Computed values

At the r²SCAN level, CsCl-type GaRu shows a K0 of 227 GPa.
According to r²SCAN, orthorhombic Bi2Pt3 in No. 72 has a Vzz(Bi) of 23.0 ×10²¹ V/m², an electric field gradient asymmetry η at the bismuth nucleus of 0.32, an absolute value of eQV_zz/h at the bismuth nucleus of 234 MHz and a frequency of the uppermost Bi NQR line of 38.7 MHz.
According to r²SCAN+U, rhombohedral WMnZn2O6 in No. 146 has a theoretical E_gap of 2.31 eV.
According to HSE, Na2CuMgCl5 in Cmc21 has a theoretical smallest direct band-gap energy Eg,dir of 3.82 eV and a theoretical electronic band gap Eg with SOC included of 3.78 eV.
At the r²SCAN level, tetragonal zinc germanium arsenide in No. 115 shows a volume per atom of 22.5 Å3/atom. Experiment gives ZnGeAs2 (I-42d) a volume of 22.40 Å³/atom (diffraction).
According to PET-OMat-S (machine-learned potential), FePdSe4 in P-1 has a volume per atom of 18.2 Å3/atom.
At the r²SCAN level, orthorhombic Sc4P3S in No. 65 shows a n(Sc 3d) per atom summed over filled states of 1.8, an EF-referenced center of mass of the occupied Sc 3d partial DOS of -3.38 eV, a n(P 3p) per atom summed over filled states of 4.1, an EF-referenced center of mass of the occupied P 3p partial DOS of -3.25 eV, a n(S 3p) per atom summed over filled states of 4.8 and an EF-referenced center of mass of the occupied S 3p partial DOS of -5.01 eV.
At the r²SCAN+rVV10 and r²SCAN level, NH4Be2(BO3)F2 in R3 (remark: signs depend on the cell's orientation) shows an e11 coefficient of 0.02 C/m², an e14 coefficient of 0.04 C/m², an e15 coefficient of -0.02 C/m², an e22 coefficient of -0.04 C/m², an e31 coefficient of -0.16 C/m² and an e33 coefficient of -0.22 C/m².
According to r²SCAN with spin–orbit coupling, electrons in TlSe-type InGaSe2 in I4/mcm (remark: The undoped crystal's own electrons and holes change the coefficient by 10 μV/K or more up to 10¹⁹ per cm³ at 300 K, up to 10²⁰ at 600 K and up to 10²⁰ at 900 K, and the second set's often at heavier doping and lower temperature too. Those values, of which some even have their sign reversed, hang on the overlap, and on giving electrons and holes the same relaxation time. r2SCAN can close a real gap. HSE06 gives these bands a gap of 0.10 eV) has a thermopower at 300 K for a doping level of 1e+18 cm⁻³ of 29 μV K⁻¹, a thermopower at 300 K for a doping level of 1e+19 cm⁻³ of 12 μV K⁻¹ and a thermopower at 300 K for a doping level of 1e+20 cm⁻³ of -56 μV K⁻¹.
According to r²SCAN+U+rVV10, monoclinic C4H14N2O10Te2V2 in No. 14 has a n(N 2p) per atom summed over filled states of 3.9, a centre of gravity of the occupied N 2p states with respect to the top of the valence band of -6.79 eV, a n(H 1s) per atom summed over filled states of 0.6, a centre of gravity of the occupied H 1s states with respect to the top of the valence band of -5.31 eV, a n(V 3d) per atom summed over filled states of 2.9 and a centre of gravity of the occupied V 3d states with respect to the top of the valence band of -2.89 eV.
According to r²SCAN, orthorhombic FeSeS in No. 31 (at 600 K) has a phonon thermal conductivity of 14 W/(m K), a monoisotopic lattice thermal conductivity of 14 W/(m K), a lattice thermal conductivity at a grain size of 100 nm of 10 W/(m K), a phonon thermal diffusivity of 5.1 mm²/s, a CV per unit volume of 2.67 MJ/(m³ K) and a heat-capacity-weighted phonon–phonon linewidth in per cent of frequency of 0.59.
According to r²SCAN+U, monoclinic TiSrF5 in No. 15 (remark: elastically unstable) has a C11 of 88.8 GPa, a C12 of 7.6 GPa, a C13 of 61.5 GPa, a C22 of 127 GPa, a C23 of 26.2 GPa and a C33 of 148 GPa.
At the r²SCAN level, orthorhombic AlCo2LaC in No. 63 shows a C44 of 40.5 GPa, a C55 of 84.1 GPa and a C66 of 56.7 GPa.
At the HSE level, monoclinic RaTe2 in No. 15 shows a theoretical smallest direct band-gap energy Eg,dir of 1.11 eV, a theoretical electronic band gap Eg with SOC included of 0.89 eV and a theoretical SOC-corrected minimum direct gap of 0.96 eV.
According to HSE, monoclinic Ru2O5 in No. 12 has a theoretical smallest direct band-gap energy Eg,dir of 2.01 eV.
According to r²SCAN, orthorhombic Ga3CuHf4 in No. 25 has an average volume of hafnium atoms by Bader partitioning of 16.0 Å^3, an average volume of copper atoms by Bader partitioning of 19.2 Å^3 and an average volume of gallium atoms by Bader partitioning of 20.7 Å^3.